Computed values

At the r2SCAN+U level, MnTcO₃ (space group R32, #155) shows a stabilization energy of the best altermagnetic state over the best non-altermagnetic state of 35.7 meV per magnetic atom, an average AM spin splitting of 0.038 eV and a largest altermagnetic splitting between spin-up and spin-down bands of 0.36 eV.
According to DFT (r2SCAN), K₂MoO₄ (space group C2/m, #12) has a static dielectric constant ε_0 of 7.2. In the lab, K2MoO4 (C2/m) shows a static permittivity of 6.37 (at room temperature, by microwave dielectric resonance, on a polycrystal).
According to PET-OMAD-S (machine-learned potential), scheelite-type BaWO₄ has an average volume per atom of 16.5 Å³/atom.
According to RPBE, the V₄ZnGe₂Si(001) surface (space group I4/mcm, #140) has a RPBE-calculated hydrogen adsorption energy ΔE_H* of -0.58 eV.
According to r2SCAN+rVV10, NbW₃Te₆Se₂ (space group Pmm2, #25) has an E_form of -0.30 eV atom⁻¹.
According to DFT-PBEsol, magnesite (MgCO3) (space group R-3c) (+1% biaxial strain in the (0001) plane) (remark: without LO-TO splitting) has a highest Γ-point phonon frequency of 1439 cm-1. Experimentally, unstrained MgCO3 (R-3c) has a highest zone-centre phonon of 1446 cm⁻¹ (single crystal, Raman).
At the DFT-PBE level, the Cd₂SSe(11-20) surface (space group R3m, #160) (6.4 Å thick film) shows a surface EA of 4.18 eV.
According to DFT (r2SCAN), U₂Hf₆N₇ (space group Fm-3m, #225) has a theoretical energy band gap of 0.00 eV.